Simulation summary

* rhombohedral Ni<sub>7</sub>Mg<sub>2</sub>Ca<sub>3</sub> (R-3m): r²SCAN reflectance at 450 nm 47 %, reflectance at 550 nm 57 %, reflectance at 633 nm 60 %, reflectance at 650 nm 60 %
* TiNbMoIr (F-43m): r²SCAN Drude plasma frequency 3.91 eV, rms band velocity at the Fermi level 5.48 ×10⁵ m/s, bulk resistivity × electron mean free path 19.2 ×10⁻¹⁶ Ω m²
* trigonal Er<sub>2</sub>O<sub>2</sub>Se (erbium oxyselenide) (P-3m1), (01-11)-oriented surface, top layer O, then Er, from the bulk band edges: r²SCAN (remark: 4f levels left out) surface ionisation energy 5.15 eV
* trigonal Zn<sub>2</sub>Pt<sub>2</sub>Ba<sub>3</sub>As<sub>4</sub> (P-3m1): r²SCAN+rVV10 unscreened intraband plasma energy 3.27 eV, lowest unscreened intraband plasma energy over electric-field directions 0.26 eV, energy of the lowest-lying plasmon 11.91 eV, solar-weighted absorptance of an optically thick sample 60 %, visible transmittance T<sub>vis</sub> at a film thickness of 10 nm 47 %, energy width ΔE of the hyperbolic window 0.41 eV
* rhombohedral PdF<sub>3</sub> (palladium trifluoride) (R-3c): HSE12s (remark: doubtful: it relaxed to a cell whose proportions differ from the given one's by over 8%) volume per atom 15.1 Å^3/atom [experimental value: volume = 12.78 Å³/atom (diffraction)]
* triclinic BaSiO<sub>3</sub> (barium metasilicate) (P-1): r²SCAN average Bader charge of Ba 1.65 e, average Bader charge of Si 3.30 e, average Bader charge of O -1.65 e
* orthorhombic NbTaGe (Pnma): r²SCAN unscreened intraband plasma energy 3.23 eV, lowest unscreened intraband plasma energy over electric-field directions 2.70 eV, energy of the lowest-lying plasmon 20.18 eV, solar-weighted absorptance of an optically thick sample 43 %, visible transmittance T<sub>vis</sub> at a film thickness of 10 nm 20 %, energy width ΔE of the hyperbolic window 0.00 eV
* tetragonal Pt<sub>4</sub>Mg<sub>2</sub>SrGe<sub>4</sub> (I-42m): r²SCAN position of the reflectivity dip 430 nm, reflectance at the local minimum of the reflection spectrum 41 %
* orthorhombic Ag<sub>2</sub>BaGeSe<sub>4</sub> (I222), positive charge carriers (holes): HSE06 + spin-orbit coupling absolute Seebeck coefficient S(T = 300 K) at doping level N = 1e+18 cm⁻³ 366 μV K⁻¹, absolute Seebeck coefficient S(T = 300 K) at doping level N = 1e+19 cm⁻³ 179 μV K⁻¹, absolute Seebeck coefficient S(T = 300 K) at doping level N = 1e+20 cm⁻³ 53 μV K⁻¹
* trigonal Bi<sub>2</sub>Ca<sub>2</sub>Se<sub>5</sub> (P-3m1), Se on the Bi site, under the most favorable growth conditions for the defect: r²SCAN+rVV10 with HSE06 band edges (remark: further charges may be stable) defect formation energy ΔH<sub>D</sub>,q (q = +1, E<sub>F</sub> = E<sub>V</sub>) 0.59 eV, defect formation energy ΔH<sub>D</sub>,q (q = 0, E<sub>F</sub> = E<sub>V</sub>) 1.19 eV, defect formation energy ΔH<sub>D</sub>,q (q = -1, E<sub>F</sub> = E<sub>V</sub>) 1.74 eV
* tetragonal Zn<sub>3</sub>Pt<sub>4</sub>MgBa<sub>2</sub> (P-4m2): r²SCAN colour parameter L* 78, redness (a*) 5, b* coordinate in CIELAB colour space 10, chroma C* 11
* InSb (P4/nmm), on the lattice of InBi: r²SCAN+rVV10 (remark: doubtful) D(E) averaged from about 0.2 eV below to about 0.2 eV above E<sub>F</sub> 0.300 states/eV per atom, mean magnitude of the group velocity on the Fermi surface 4.657 10⁵ m/s